[r2SCAN, harmonic, at constant volume] Ga2Al4O9 [P-3c1]: harmonic heat capacity at 298 K by r2SCAN = 249 J/(mol K)
[a learned potential, harmonic, on a structure that the potential relaxed and DFT didn't] cubic gadolinium osmium hydride (Gd2OsH6) [Fm-3m], element: H: ratio of the lowest phonon gap's upper edge to its lower (1 if there is no gap) by a learned potential = 3.74, zero-point energy by a learned potential = 136.4 meV per atom, vibrational entropy at 298 K by a learned potential = 152.1 J/(mol K), mean frequency of H's vibrations by a learned potential = 1049 cm⁻¹, root-mean-square displacement of H along one axis at 298 K by a learned potential = 0.160 Å
[DFT-PBE] KH [Fm-3m] (remark: doubtful): mean linear thermal expansion coefficient at 300 K = 40.09 10⁻⁶/K, mean Grüneisen parameter at 300 K = 1.214, heat capacity at constant pressure at 300 K = 40.00 J/(mol K), entropy at 298.15 K = 51.60 J/(mol K) [experiment: linear thermal expansion coefficient 36 10⁻⁶/K (300 to 673 K), heat capacity 37.91 J/(mol K)]
[PET-OMAD-S (machine-learned potential)] rock-salt lead selenide (PbSe) [Fm-3m]: mean linear thermal expansion coefficient at 300 K = 21.92 10⁻⁶/K, mean Grüneisen parameter at 300 K = 2.185, heat capacity at constant pressure at 300 K = 51.34 J/(mol K), entropy at 298.15 K = 105.36 J/(mol K) [experiment: linear thermal expansion coefficient 19 10⁻⁶/K (298 K), Grüneisen parameter 2 (powder, 298 K, thermodynamic), heat capacity 50.3 J/(mol K) (NaCl type, 300 K), standard entropy 24.2 cal/(mol K) (298 K)]
[PET-OMat, quasi-harmonic to first order, at constant pressure, on a structure that the potential relaxed and DFT didn't] inverse perovskite La3InO: heat capacity at constant pressure at 300 K by a learned potential = 120.5 J/(mol K)
[PET-OMAD-S (machine-learned potential)] ε-iron monosilicide (FeSi) [P213]: lowest optical phonon at the zone centre (negative if imaginary) = 198.7 cm⁻¹, mean linear thermal expansion coefficient at 300 K = 7.883 10⁻⁶/K, mean Grüneisen parameter at 300 K = 1.554, heat capacity at constant pressure at 300 K = 42.40 J/(mol K), entropy at 298.15 K = 39.68 J/(mol K) [experiment: linear thermal expansion coefficient 12.7 10⁻⁶/K (293 to 1343 K), heat capacity 49.2 J/(mol K) (298 K), standard entropy 11 cal/(mol K) (298 K)]
[DFT-PBEsol] rock-salt cesium fluoride (CsF) [Fm-3m]: mean linear thermal expansion coefficient at 300 K = 36.09 10⁻⁶/K, mean Grüneisen parameter at 300 K = 1.817, heat capacity at constant pressure at 300 K = 51.52 J/(mol K), entropy at 298.15 K = 93.40 J/(mol K) [experiment: linear thermal expansion coefficient 32 10⁻⁶/K (295 K), Grüneisen parameter 1.49 (298.15 K, thermodynamic), heat capacity 51.1 J/(mol K) (298 K), standard entropy 92.8 J/(mol K) (298 K)]
[PBEsol, harmonic] Al2B2P2O11 [C2]: ratio of the lowest phonon gap's upper edge to its lower (1 if there is no gap) by PBEsol = 1.03, zero-point energy by PBEsol = 107.3 meV per atom, vibrational entropy at 298 K by PBEsol = 265 J/(mol K), harmonic heat capacity at 298 K by PBEsol = 248 J/(mol K)